Simulation summary

Within HSE06 hybrid DFT, Li3Ca2USe6 (C2/m, monoclinic) is found to have a calculated band gap of 2.35 eV.

Pca21 PtGeSe(010) on Pa-3 RuSe2(100) was studied in r2SCAN+rVV10 with HSE06 band edges, where its valence-band edge of PtGeSe above that of RuSe2 equals 0.83 eV and its conduction-band edge of PtGeSe above that of RuSe2 equals 0.50 eV.

Within r2SCAN+rVV10, Cu2ZnSnTe2Se2 (C2, monoclinic) is found to have a ratio of bulk modulus to shear modulus of 2.41, a P-wave velocity VP of 3.98 km s⁻¹, a transverse acoustic velocity of 2.06 km s⁻¹, a Debye velocity of 2.30 km s⁻¹, a characteristic Debye temperature Θ of 233 K and a minimum lattice thermal conductivity of 0.52 W/m·K.

c-zirconium(IV) nitride was studied in r2SCAN meta-GGA, where its min. optical phonon freq. at Γ (imag. as negative) equals 126.6 cm^-1.

cubic Laves phase ZrNi2 was studied in HSE12s, where its calculated band gap equals 0.00 eV.

Within r2SCAN+rVV10, orthorhombic lithium indium selenide is found to have a shear modulus μ of 14.4 GPa, a Young's modulus (Y) of 38.0 GPa, a Poisson ratio of 0.32, a mass density of 4.48 g/cc, an inverse volume compressibility of 35.1 GPa and a universal elastic anisotropy index of 0.20. When it is measured, the density is 4.47 g/cm³ (orthorhombic).

Within r2SCAN meta-GGA, Fe12NiGe3 (Pm-3m, cubic) is found to have a distance between nearest iron atoms of 2.47 Å, a NN Fe–Ge separation of 2.51 Å and a NN Fe–Ni separation of 2.52 Å.

LuAP (Pm-3m, cubic) was studied in AM05, where its direction-averaged hole mass mh (harmonic mean) equals 0.724 m0.

KVHBP2O9 (P-1, triclinic) was studied in r2SCAN+U, where its atomic volume equals 11.5 Å³ per atom. In experiments on it, the volume is 11.39 Å³/atom (295 K, diffraction).

CaBi2B4O10 (P-1, triclinic) was studied in r2SCAN meta-GGA, where its principal EFG component Vzz at the Ca site equals -2.35 ×10²¹ V/m², its electric field gradient asymmetry η at the calcium nucleus equals 0.50, its magnitude of the Ca quadrupole coupling constant equals 2.32 MHz and its max. NQR freq. (Ca) equals 0.484 MHz.

K2CdUTe4 (P2/m) was studied in r2SCAN+rVV10, where its local magnetic moment on U equals 2.23 μB.

Within r2SCAN+U, CuNiF4 (P2_1/c, monoclinic) is found to have a maximum spin moment within an atomic sphere of 1.74 μB, a mean spin-splitting energy over the uppermost 1 eV of the occupied bands of 0.037 eV, a mean spin splitting ⟨ΔEs⟩ of the empty bands (lowest 1 eV) of 0.013 eV and a ΔE (lowest non-altermagnetic order minus lowest altermagnetic order) of 2.2 meV per magnetic atom.

Within r2SCAN+rVV10, Y6MnTe2 (P-62m, hexagonal) (remark: metallic, and in good metals electrons carry most of the heat) is found to have a ratio of bulk modulus to shear modulus of 1.68, a P-wave velocity VP of 4.26 km s⁻¹, a transverse acoustic velocity of 2.45 km s⁻¹, a Debye velocity of 2.72 km s⁻¹, a characteristic Debye temperature Θ of 269 K and a minimum lattice thermal conductivity of 0.56 W/m·K.

Within r2SCAN meta-GGA, Ca2Ag4Al5 (Fmmm, orthorhombic) is found to have a number of electrons in occupied 4d states per Ag atom of 9.8, a centre of gravity of the occupied Ag 4d states with respect to the Fermi energy of -5.73 eV, a number of electrons in occupied 3p states per Al atom of 2.7 and a centre of gravity of the occupied Al 3p states with respect to the Fermi energy of -3.06 eV.

BaCeAgTe2Se (Cmcm, orthorhombic) was studied in r2SCAN+rVV10, where its avg. Bader charge (Ag) equals 0.07 e, its avg. Bader charge (Ba) equals 1.44 e, its avg. Bader charge (Ce) equals 1.72 e, its avg. Bader charge (Te) equals -1.06 e and its avg. Bader charge (Se) equals -1.10 e.

Within r2SCAN+rVV10, C10H10F4N3NbO (Cc) is found to have a C11 of 37.7 GPa, a C12 of 13.7 GPa, a C13 of 15.5 GPa, a C22 of 55.3 GPa, a C23 of 14.2 GPa and a C33 of 21.0 GPa.

Within r2SCAN meta-GGA, Cd4BeS5 (I-4, tetragonal) (T/K = 300) is found to have an intragrain lattice thermal conductivity along a for a grain size of 100 nm of 2.4 W/m·K, a phonon thermal conductivity in the b direction inside one 100 nm grain of 2.4 W/m·K and a single-grain lattice thermal conductivity κl (c axis, 100 nm grain) of 2.2 W/m·K.

SbS (P-3m1, trigonal) was studied in HSE06 + spin-orbit coupling, where its Seebeck coefficient at zero doping and T = 300 K equals -75 μV/K, its Seebeck coefficient at zero doping and T = 600 K equals -33 μV/K and its Seebeck coefficient at zero doping and T = 900 K equals -18 μV/K.

TiTaMnNi (F-43m, cubic) (in the unit cell of TiTaMnIr) was studied in rMS-RPBEl, where its net spin moment equals 0.25 Bohr magnetons per atom.

wollastonite-1A (calcium metasilicate) was studied in r2SCAN meta-GGA, where its bulk modulus B equals 103 GPa. Experimentally, CaSiO3 (perovskite, Pm-3m) has a bulk modulus of 246 GPa (third-order Birch-Murnaghan fit, X-ray diffraction compression).

Within r2SCAN+rVV10, Pnma GdAlO3(001) on R-3c LaAlO3(11-20) is found to have a work of separation per unit area of 4.02 J/m^2, a d_min (film–substrate) of 1.87 Å and a dipole potential step across the interface of 0.111 eV.

Electrons in TlF (Pbcm) was studied in HSE06 + spin-orbit coupling, where its Seebeck coefficient α for a doping density of 1e+18/cm³ at 600 K equals -587 μV/K, its Seebeck coefficient α for a doping density of 1e+19/cm³ at 600 K equals -390 μV/K, its Seebeck coefficient α for a doping density of 1e+20/cm³ at 600 K equals -201 μV/K and its Seebeck coefficient α for a doping density of 1e+21/cm³ at 600 K equals -60 μV/K.

Cs3YF6 (I4/mmm, tetragonal) was studied in HSE06 hybrid DFT, where its high-frequency dielectric constant equals 2.02, its optical index n equals 1.42, its birefringence magnitude equals 0.032, its sub-bandgap reflectance equals 0.030 and its αe equals 15.4 Å³ per formula unit.

Within r2SCAN+rVV10, C13H8BrClFNO (P-1, triclinic) is found to have a bulk modulus B of 12 GPa.